Within r2SCAN, Ti2FeRhSb2 in R3m is found to have an avg. Bader charge (Ti) of 1.37 e, an avg. Bader charge (Fe) of -0.61 e, an avg. Bader charge (Rh) of -1.29 e and an avg. Bader charge (Sb) of -0.42 e.

Within r2SCAN, KYB12 in Fm-3m is found to have a N_4d(EF) of Y in states/(eV·Y atom) of 0.14 and a N_2p(EF) of B in states/(eV·B atom) of 0.041.

Within r2SCAN, Ru2RhPt6 in C2/m is found to have an average imaginary part of the interband relative permittivity (800–2500 nm) of 102.

Within r2SCAN+U, RbSnMoF6 in Imma is found to have an effective hole mass parallel to b of 1.2 m₀, an a-axis hole effective mass of 2.5 m₀ and an effective hole mass along the crystallographic c axis of 9.3 m₀.

CuIn7Ga8Sb16 in I-42m was studied in r2SCAN+rVV10, where its shear modulus μ equals 23 GPa and its modulus of elasticity equals 59 GPa.

Within HSE06, AgSbTe2 in Cmmm is found to have an atomic volume of 27.8 Å^3/atom. In experiments on AgSbTe2 (P4/mmm), the volume is 27.91 Å³/atom (293 K, diffraction).

AgAuZn6 in P-6m2 was studied in r2SCAN, where its average Bader volume of Ag equals 17.8 Å³, its average Bader volume of Au equals 20.9 Å³ and its average Bader volume of Zn equals 13.2 Å³.

Rb2AcYTe4 in P2/m was studied in r2SCAN, where its atomic volume equals 40.9 Å^3/atom.

I41md NbAs(001) on Fm-3m Co2FeAl(111) was studied in r2SCAN+rVV10, where its shortest nearest-neighbour distance across the interface equals 2.38 Å.

Within r2SCAN, CsRbK2I4 in P2/m is found to have a theoretical minimum vertical band gap of 4.449 eV.

SnTaV3O12 in R3c was studied in r2SCAN, where its electron polaron coupling constant α equals 4.70, its e⁻ polaron binding energy equals 353 meV and its average longitudinal optical (LO) phonon energy equals 70 meV.

Within r2SCAN, ScZr2Rh in P4mm is found to have a N_3d(EF) of Sc in states/(eV·Sc atom) of 0.70, a N_4d(EF) of Zr in states/(eV·Zr atom) of 0.70 and a N_4d(EF) of Rh in states/(eV·Rh atom) of 0.48.